First-principles data

crystal & symmetry & case & theory & remark & result & experiment \\
\hline
Na2Y(CO3)2(OH) & C2/c & - & r²SCAN+rVV10 & - & E_form -2.18 eV/atom & - \\
2H-WSe2 & P63/mmc & O-on-Se substitution neighboring a Cl-on-Se substitution & HSE06 & - & E_bind for Cl_Se^+1 + O_Se^0 ⇌ (Cl_Se-O_Se)^+1 (> 0 is attractive) 0.11 eV; E_bind for Cl_Se^0 + O_Se^0 ⇌ (Cl_Se-O_Se)^0 (> 0 is attractive) 0.21 eV & - \\
(001) ZnMnAl4Se8 surface & P-4 & outermost layer half a plane of Al, subsurface 2 Se and MnAl, from the bulk band edges & HSE06 & - & E_vac − E_VBM 7.74 eV & - \\
LaRh (010) on CaMg2Bi2 (0001) & - & - & r²SCAN+rVV10 & - & closest atomic contact across the interface 2.75 angstrom; interface dipole barrier -0.530 eV & - \\
CaSb2O4 & P42/mbc & - & r²SCAN & - & incompressibility 40 GPa & - \\
MgNiIn & Pnma & - & r²SCAN & - & real permittivity ε′ at 633 nm -6.8; imaginary part of the dielectric function at 633 nm 13 & - \\
(11-20) RbTiTe2 surface & R-3m & - & r²SCAN & - & surface energy σ 0.24 J/m2 & - \\
SiTe2 & Ibam & scheme: MBD, parts: chains & HSE06+TS & - & interchain Eb (HSE06+TS) 123 meV/Å & - \\
h-MnInO3 & P63cm & at 300 K & r²SCAN+U & - & frequency ω at which the normalized cumulative κL of 100 nm grains reaches 50% 82 cm^-1; frequency ω at which the normalized cumulative κL of 100 nm grains reaches 90% 230 cm^-1 & - \\
CuSnF6 & P-1 & - & MACE-MPA-0 (machine-learned potential) & doubtful & lowest optical-branch frequency at the BZ center (negative for an imaginary mode) 73.71 cm^-1 & - \\
Hf2Pt2AlSb & I-42d & - & PBEsol & - & lowest optical-branch frequency at the BZ center (negative for an imaginary mode) 94.15 cm^-1 & - \\
LiCePO & P4/nmm & - & r²SCAN & - & EFG Vzz (O) 0.57 ×10²¹ V/m²; ηQ(O) 0.00; absolute value of the nuclear quadrupole coupling constant of oxygen 0.356 MHz; position of the highest-frequency peak in the oxygen NQR spectrum 0.107 MHz & - \\
Fe3Ge & Pmmn & - & r²SCAN & - & colour parameter L* 78; CIE a* 0.00; yellowness (b*) 3; C* (CIELAB color) 3 & - \\
amorphous WO3 & - & interstitial Cl & HSE06 & this method failed its lab check; a learned potential made the glass & site-to-site standard deviation of the ε(+1/0) transition level relative to the valence band maximum 0.12 eV; site-to-site standard deviation of the ε(0/-1) transition level relative to the valence band maximum 0.23 eV; site-to-site standard deviation of the ε(+1/-1) transition level relative to the valence band maximum 0.13 eV & - \\
hexagonal BN (0001) on trigonal La2O3 (0001) & - & - & r²SCAN+rVV10 & - & work of separation 0.511 J/m2; closest atomic contact across the interface 1.52 angstrom; interface dipole barrier 0.725 eV & - \\
BaO4 & C2/c & - & PBEsol & - & E_form -1.14 eV/atom & - \\
tetragonal SrTiO3 & I4/mcm & -0.75% biaxial strain in the (110) plane & SevenNet-l3i5+D3(BJ) (machine-learned potential) & - & volume 11.9 Å³/atom & unstrained SrTiO3 (I4/mcm): volume = 11.84 Å³/atom (diffraction) \\
NbWSe5 & P21/m & - & r²SCAN+rVV10 & - & total DOS at the Fermi energy calculated with SOC 0.17 per eV per atom & - \\
Cs2GeAs2 & Ibam & Se substituting for As, 1 in 12 & LDA & - & total spin magnetic moment of the cell 1 μ_B; largest local spin magnetic moment μ_spin 0.212 μ_B & - \\
MgCN2 & P63/mmc & Si-on-N substitution & r²SCAN with HSE06 band edges & further charges may be stable & N_unpaired (q = +3) 0.00; N_unpaired (q = +1) 0.00; N_unpaired (q = 0) 1; N_unpaired (q = -1) 0.00 & - \\
low cristobalite (SiO2) & - & - & PBEsol & without LO-TO splitting & highest phonon wavenumber at q = 0 (without LO–TO splitting) 1184 cm^-1 & highest zone-centre phonon = 1196 cm⁻¹ (powder, infrared spectroscopy) \\
ZrTa2Nb3 & P4/mmm & - & r²SCAN & - & bandgap calculated with spin–orbit coupling (SOC) 0.00 eV & - \\
BiFeO3 & R-3c & - & r²SCAN+U & - & density of states effective mass for electrons 0.73 mₑ; effective density of states in the conduction band at 300 K 1.6e+19 cm⁻³; spacing of the two lowest conduction bands in the spin channel of the CBM 0.55 eV; effective mass of a hole (m*h) 1.7 mₑ; hole density-of-states effective mass 7.9 mₑ; VB effective density of states at 300 K 5.5e+20 cm⁻³ & - \\
CaTi2O4 & Cmcm & - & PBEsol+DMFT at 600 K with a fixed double counting, paramagnetic & - & DMFT spectral gap in the paramagnetic state 0.0 eV; correlation-induced mass enhancement calculated with DMFT 1.46; γ per formula unit (DMFT) 10.1 mJ/(mol K²); instantaneous local moment (DFT+DMFT) 1.356 μ_B; long-time local moment from DMFT 0.22 μ_B & - \\
AgAlS2 & P3m1 & -1.5% biaxial strain in the (0001) plane & PBEsol & - & computed lowest direct band-gap energy E_dir 1.777 eV & unstrained AgAlS2 (chalcopyrite, I-42d): band gap = 3.13 eV \\
TiV2Sn & Ama2 & - & r²SCAN & - & crystallographic density Dx 6.73 g/cm^3 & - \\
CrRh2Te4 & C2/m & - & r²SCAN & - & modulus of rigidity 35.5 GPa; elastic modulus 89.9 GPa; Poisson ratio (ν) 0.27; crystallographic density Dx 7.80 g/cm^3; hydrostatic bulk modulus 60.2 GPa; elastic anisotropy index Aᵁ 0.57 & - \\
CuCrSe2 & R3m & - & r²SCAN & - & dE_g/dP 1.7 meV/GPa; computed ∂Eg/∂(ln V) -0.14 eV; computed rate of change of the minimum vertical gap with the natural logarithm of volume -1.91 eV; logarithmic derivative of the magnetic moment with respect to volume 0.61; hydrostatic bulk modulus 82.3 GPa & - \\
SiPN3 & P21 & - & r²SCAN & - & largest linear electro-optic coefficient 1.00 pm/V; largest EO figure of merit n³r 7.66 pm/V; largest electro-optic n³r normalised to the permittivity along the field 0.97 pm/V & - \\
FePd2Ni5 & I4/mmm & - & MACE-MPA-0 (machine-learned potential) & - & incompressibility 195 GPa & - \\
I41/a BaMoO4(101) on P63/mmc MoSe2(0001), fit 2 & - & - & r²SCAN+rVV10 with HSE06 band edges & - & valence band step from MoSe2 to BaMoO4 -1.44 eV; conduction band step from MoSe2 to BaMoO4 2.68 eV & - \\
Gd4Al4O11 & Pm & at 600 K & r²SCAN & - & κph ∥ a 4.2 W/(m·K); b-axis lattice thermal conductivity 3.8 W/(m·K); lattice thermal conductivity along the c axis 3.6 W/(m·K) & - \\